DFT results

DFT (PBE) predicts that Zr3Si2OS3 [P4/nmm] has a modulus of rigidity (G) of 87.9 GPa and a Young's modulus (Y) of 217 GPa.
r2SCAN meta-GGA predicts that Na3Mo4O13 [Fmm2] has a crystallographic density D_x of 4.51 g/cc, an energy above the lowest-energy combination of other phases of 60 meV/atom, a cohesion energy of 5.26 eV atom⁻¹ and a N(E_F) of 0.06 per eV per atom.
r2SCAN meta-GGA predicts that Na5Ir2(HF2)F10 [P-1] (spin polarization neglected) has a crystallographic density D_x of 4.70 g/cc and a cohesion energy of 3.90 eV atom⁻¹.
PBEsol+DMFT at 600 K gives Ta3Mn8Al5 [I4/mmm] (double counting: following, kelvin: 600) a magnetic-ion character at the poorer band edge in DMFT, set to 0 if gapless or if a wide band determines the gap of 0.0 %.
WC gives K2AuP [Cmcm] a cell volume per atom of 27.4 Å³ per atom. As measured, it has a volume of 27.90 Å³/atom (diffraction).
r2SCAN meta-GGA predicts that La3Fe4Si4 [I4/mmm] has a crystallographic density D_x of 5.94 g/cc, an energy above the lowest-energy combination of other phases of 66 meV/atom, a cohesion energy of 4.94 eV atom⁻¹ and a N(E_F) of 0.57 per eV per atom.
r2SCAN meta-GGA gives SiC [P-6m2] a computed energy band gap of 0.00 eV. In the lab, SiC (2H, P63mc) shows a band gap of 3.3 eV.
DFT-LDA gives SrGaGeH [P3m1] a cell volume per atom of 18.0 Å³ per atom.